Computed values

1. Sr2MnPt2 (Immm): r2SCAN C44 26.4 GPa, C55 27.9 GPa, C66 41.5 GPa
2. HfFeAs (P-62m): PBEsol (remark: not the ground state) net magnetic moment μ 0.4 μB/atom
3. V4CrMo5 (Amm2): MACE-MPA-0 (machine-learned potential) E_f -0.1 eV per atom
4. hexagonal AgCoO2(0001)/monoclinic Nb2O5(100): r2SCAN+rVV10 with HSE06 band edges hole barrier from the film into the substrate 2.69 eV, electron barrier from the substrate into the film 1.38 eV
5. Y4SnTe4 (C2/m): r2SCAN average DOS within approximately ±0.2 eV of the Fermi level 0.065 states/eV per atom
6. AgYSSe (R3m), on the lattice of NaYSSe: HSE06 theoretical electronic band gap 2.6 eV
7. FeGa2S5 (Pmn21): r2SCAN+rVV10 V/N 18 A^3/atom
8. MgCO3 (P321), +2% uniaxial strain along [0001]: PBEsol lowest zone-centre optic mode frequency (negative when imaginary) 123.5 1/cm, direction-averaged lattice contribution to the thermal conductivity at room temperature 8.191 W/mK, lattice thermal conductivity perpendicular to the c axis at room temperature 8.598 W/mK, κ_L,c(300 K) 7.378 W/mK, isotopically pure lattice thermal conductivity κ_pure at room temperature, averaged over x, y and z 8.266 W/mK; vs measured: MgCO3 (R-3c): thermal conductivity = 7.95 W/(m K) (polycrystal, 99% dense, 308 K, measured on a machined disk); unstrained MgCO3 (magnesite, R-3c): thermal conductivity = 5.83 W/(m K) (polycrystal, 298 K), thermal conductivity = 5.83 W/(m K)
9. high-pressure clinoenstatite (MgSiO3) (C2/c), Ce_Mg center, site 4e at 0 0.73 0.25: r2SCAN with HSE06 band edges zero-phonon line for electron capture in charge state +2 4.56 eV, lattice reorganization energy λ (e⁻ capture, initial q = +2) 0.98 eV, average phonon energy for electron capture in charge state +2 92 meV, lower limit of the Huang-Rhys parameter for electron capture at q = +2 10.7, classical barrier for nonradiative electron capture in the +2 charge state 3.27 eV, peak photon energy emitted if electron capture by the +2 charge state is radiative 3.58 eV
10. Y3Zr2N4 (P-3m1): r2SCAN+D3(BJ)-ATM average DOS within approximately ±0.4 eV of the Fermi level 0.379 states/eV per atom
11. MgIrO4 (Pnc2), at 300 K: r2SCAN a-axis lattice thermal conductivity of a single 100 nm grain 6.3 W/mK, κ_L along b in a single 100 nm grain 12 W/mK, phonon thermal conductivity in the c direction inside one 100 nm grain 17 W/mK
12. YRh4Si2 (Pnma), (001) facet, Rh termination above Si: r2SCAN surface energy γ 1.9 J m⁻²
13. AlPS2Se2 (C2): WC CBM effective mass 0.59 m_0
14. A15 Nb3Ge (Pm-3n), +1.5% uniaxial strain along [110], other dimensions held: r2SCAN average nearest-neighbor distance 2.648 Å, maximum first-shell bond length around germanium 2.906 Å
15. amorphous Ga0.8La0.2O1.09N0.27 on GaN: dielectric-dependent PBE0 (remark: a learned potential made the glass) theoretical band gap of the dielectric 3.984 eV
16. Lu(IO3)F2 (C2): r2SCAN energy separation between the two highest valence bands 0.34 eV
17. ordered MgSe0.2S0.8 (I4/mmm), Mg_i center, in the growth that favours it most: r2SCAN with HSE06 band edges (remark: further charges may be stable) defect formation energy E^f for a mid-gap Fermi level 1.66 eV
18. Cu2ZnTiS4 (I-42m): r2SCAN number of 3d electrons per copper atom in filled states 9.7, band center ε_3d − E_VBM of occupied Cu states -1.77 eV, number of 3d electrons per zinc atom in filled states 10, band center ε_3d − E_VBM of occupied Zn states -7.06 eV, number of 3d electrons per titanium atom in filled states 2.6, band center ε_3d − E_VBM of occupied Ti states -2.71 eV
19. Sn3O4 (P42/mbc): r2SCAN ρ 5.95 g/cm3, crystal binding energy relative to isolated atoms 4.59 eV per atom
20. Rb3CaGe2Cl9 (P-3m1): r2SCAN+rVV10 main component V_zz of the EFG tensor at Ca -0.054 ×10²¹ V/m², (V_xx − V_yy)/V_zz at the Ca site 0.00, Ca NQCC (absolute value) 0.054 MHz, highest zero-field quadrupole resonance frequency of the Ca nuclei 0.011 MHz, main component V_zz of the EFG tensor at Ge 0.122 ×10²¹ V/m², (V_xx − V_yy)/V_zz at the Ge site 0.00
21. Na2Zn2(C2O4)3·2H2O (P21/c): r2SCAN+rVV10 distance to the convex hull 71 meV/atom, crystal binding energy relative to isolated atoms 5.01 eV per atom, ρ 2.61 g/cm3
22. Ca(N3)2 (Fddd), p-type conduction: HSE06+SOC maximum S²σ/τ at room temperature 27 ×10¹⁰ W/(m K² s), maximum S²σ/τ at 600 K 36 ×10¹⁰ W/(m K² s), maximum S²σ/τ at 900 K 41 ×10¹⁰ W/(m K² s)
23. ordered LiMg0.5Zn0.5As (P-4m2): HSE06 theoretical minimum direct band gap 1.80 eV, theoretical band gap including spin-orbit coupling 1.72 eV
24. TiVO4 (Pmc21): r2SCAN+rVV10 max. atomic spin moment m_s 0.838 Bohr magnetons
25. CaCoOS (P63mc): r2SCAN and HSE06 max. thickness-shear k² 2.8 %, thin-film piezo coefficient e31f (max.) 0.55 C m⁻², energy-harvesting figure of merit FOM_max 3.1 GPa
26. InSnSbSe (R3m): r2SCAN+SOC (remark: The undoped crystal's own electrons and holes change the coefficient by 10 μV/K or more up to 10²⁰ per cm³ at 300 K, up to 10²⁰ at 600 K and up to 10²¹ at 900 K, and the second set's often at heavier doping and lower temperature too. Those values hang on the overlap, and on giving electrons and holes the same relaxation time. r2SCAN can close a real gap. HSE06 gives these bands no gap) intrinsic electrical conductivity divided by the relaxation time at room temperature 19 ×10¹⁸ per Ω m s, intrinsic electrical conductivity divided by the relaxation time at 600 K 21 ×10¹⁸ per Ω m s, intrinsic electrical conductivity divided by the relaxation time at 900 K 23 ×10¹⁸ per Ω m s
27. K2AgAs3Se6 (P21/c), H_i center, in the growth that favours it most: r2SCAN+rVV10 with HSE06 band edges E_form at the VBM (q = +1) 0.55 eV, E_form at the VBM (q = 0) 1.97 eV, E_form at the VBM (q = -1) 2.35 eV
28. Fe4Co4PtNi (Amm2), at 15 GPa: PBEsol+DMFT theoretical electronic band gap 0.0 eV
29. AgAu8Ge2 (C2/m): r2SCAN V/N 18 A^3/atom
30. RbPbNbSe4 (P21/m): r2SCAN+rVV10 theoretical electronic band gap 2.0 eV
31. CuMg2AlTe4 (I-42m): r2SCAN+rVV10 net magnetic moment μ 0.0 μB/atom
32. fcc Pd(110) on monoclinic Bi2In4S9(001): r2SCAN+rVV10 d_min (film–substrate) 2.30 Å, interfacial dipole shift -0.202 eV